Values from experiment

As measured, Rb2TiBr6 (Fm-3m, powder, 298.15 K) is found to have a formation enthalpy of -1500 kJ/mol.
As measured, Sn2S3 (Pnma, powder, 298 K) is found to have a formation enthalpy of -254 kJ/mol.
TlCuS2 (I-42d, 298 K) was studied experimentally, and its formation enthalpy equals -94 kJ/mol.
AlHO2 (Pnma) was studied experimentally, and its formation enthalpy equals -1000 kJ/mol.
AuCl3 (P21/c, 298 K) was studied experimentally, and its formation enthalpy equals -120 kJ/mol.
As measured, BaN6 (P21/m) is found to have a formation enthalpy of -22 kJ/mol.
As measured, AgInTe2 (I-42d, at 298 K, by electromotive force measurements) is found to have a formation enthalpy of -115 kJ/mol.
As measured, TiB2 (P6/mmm, 298 K) is found to have a formation enthalpy of -294 kJ/mol.
As measured, UAl3 (Pm-3m, at 293 K, by solution calorimetry) is found to have a formation enthalpy of -105 kJ/mol.